With DFT-r2SCAN, we obtain for Ba2SrGe12O27 [C2] an elastic stiffness constant C46 of 6.3 GPa. With DFT-PBEsol, we obtain for MnPt2 [Immm] (remark: not the ground state) a ν_H of 0.342, an aggregate compressional wave velocity V_P of 4.252 km s⁻¹, a v_t (polycrystal) of 2.085 km s⁻¹ and a Θ_D (elastic) of 287.3 K. With r2SCAN+rVV10, we obtain for BiSbTe2S [R3m] a shear modulus μ of 19 GPa and a tensile modulus of 48 GPa. Calculations on neptunium trichloride (NpCl3) [P63/m] with r2SCAN+rVV10 yield an elastic stiffness constant C11 of 58.3 GPa, an elastic stiffness constant C12 of 23.3 GPa, an elastic stiffness constant C13 of 35.7 GPa, an elastic stiffness constant C33 of 77.3 GPa and an elastic stiffness constant C44 of 32.7 GPa. Calculations on Tl4GaBr5 [I4/mmm] with r2SCAN+rVV10 yield a number of 6s electrons per thallium atom in filled states of 1.9, an occupied Tl 6s band centre relative to the VBM of -4.11 eV, a number of 6p electrons per thallium atom in filled states of 0.8, a number of 4s electrons per gallium atom in filled states of 1.9, an occupied Ga 4s band centre relative to the VBM of -3.38 eV and a number of 4p electrons per gallium atom in filled states of 0.9. Calculations on I-42d MgGeP2(001) on I-43m Li3NbO4(100) with r2SCAN+rVV10 with HSE06 band edges yield a VBO (film relative to the substrate) of 3.34 eV and a CBO (film relative to the substrate) of -0.06 eV. With DFT-r2SCAN, we obtain for 121Sb Mössbauer spectroscopy of Pt9Al2Sb [P4/mmm] a Sb isomer shift δ (vs. InSb) of 0.30 mm/s, a quadrupole coupling eQV_zz at the Sb site of -2.44 mm/s, an electric field gradient (EFG) V_zz at antimony nuclei of 5.57 ×10²¹ V/m² and an electric field gradient asymmetry η at the antimony nucleus of 0.00. With DFT-r2SCAN, we obtain for Zn2VIO7 [Pc] an atomic volume of 13.0 Å³ per atom. As measured, it has a volume of 12.99 Å³/atom (293 K, diffraction). With DFT-HSE06, we obtain for Cu2InGaS4 [I-42m] an electron effective mass of 0.17 mₑ. With r2SCAN+rVV10, we obtain for Ba4BiSe3 [Pm-3m] a maximum magnetic moment on an individual atom of 0.40 μB, a spontaneous magnetization of 0.03 T, an absolute DOS spin polarization at E_F of 48 % and an energy of the lowest non-ferromagnetic order relative to the ferromagnetic state of 6 meV per magnetic atom. Calculations on CaB2C6 [Fmm2] with DFT-r2SCAN yield an energy separation between the two highest valence bands of 2.41 eV. Calculations on GaB2NP2 [P3m1] with PBEsol+D4+SOC yield a hole conductivity effective mass (directional harmonic mean) of 0.381 mₑ.